We ran r2SCAN+rVV10 on Y4Bi3P (space group Cmmm, no. 65) and found that its plasma frequency is 2.03 eV, its rms Fermi velocity is 5.97 ×10⁵ m/s, its resistivity times mean free path is 73.6 ×10⁻¹⁶ Ω m², its lowest plasma frequency is 1.90 eV, its highest plasma frequency is 2.22 eV and its resistivity times mean free path along best axis is 62.8 ×10⁻¹⁶ Ω m².
We ran WC on ordered In0.5Ga0.5N (space group R-3m, no. 166) and found that its calculated band gap is 0.47 eV. In the lab, In0.5Ga0.5N (alloy, wurtzite, P63mc) shows a band gap of 1.75 eV (film, 295 K, optical absorption).
We ran HSE06+D3 on BiSI (space group P21/m) and found that its lowest optical phonon at the zone centre (negative if imaginary) is 41.56 cm⁻¹.
When CaRuAl4 (space group Pmma, no. 51) is calculated with r²SCAN, the electrons per atom (filled shells, Ru 4d) is 7.8, the band centre from the Fermi level (filled shells, Ru 4d) is -2.44 eV, the electrons per atom (filled shells, Al 3p) is 2.2 and the band centre from the Fermi level (filled shells, Al 3p) is -3.01 eV.